Simulation summary

According to r2SCAN meta-GGA, PdAs2 in Pnnm (wavelength: 633, thickness: 10) has a least plasma energy over polarisations of 3.13 eV, a reflectance at 633 nm of 55 %, a plasmonic quality −ε1/ε2 at 633 nm of 0.00, a lightness L* of 79, a redness a* of 0.00 and a yellowness b* of -3.
According to r2SCAN+U, Mn3Ti3O8 in Imm2 has a largest atomic moment of 4.17 μB, a magnetisation of 0.00 T and a lead of parallel spins over the best other order of -37.4 meV per magnetic atom.
According to r2SCAN meta-GGA, LaSbO3 in P2_1/c has a formation energy of -2.6 eV/atom.
At the PBE+D3 level, hexagonal Li3P shows a mean electron effective mass of 0.29 m_e.
At the vdW-DF-C09 level, rocksalt BaSe in Fm-3m shows a volume of 35 Å³/atom. When it is measured, the volume is 35.94 Å³/atom (diffraction).
At the r2SCAN+U level, Mg2CoO3 in Immm (gap: HSE06, wavelength: 400, thickness: 500) shows a calculated Kane energy of the transition across the least direct gap of 0.05 eV.
At the HSE06 hybrid DFT level, Li2BaCd2Ge2 in R-3m shows a calculated band gap of 0.0 eV.
At the mBJ level, Na2HgS2 in I4/mmm shows a mean electron effective mass of 0.55 m_e.